Calculated properties

As measured, NaVO3 (C2/c) has a band gap of 3.1 eV (powder, 295 K, diffuse reflectance). Within optB86b-vdW, alpha-sodium trioxovanadate(V) is found to have a calculated E_gap of 3.18 eV. Within optB86b-vdW, Na2SrPbBr6 (space group R3, no. 146) (in the unit cell of Na2SrPbCl6) is found to have a calculated E_gap of 3.58 eV.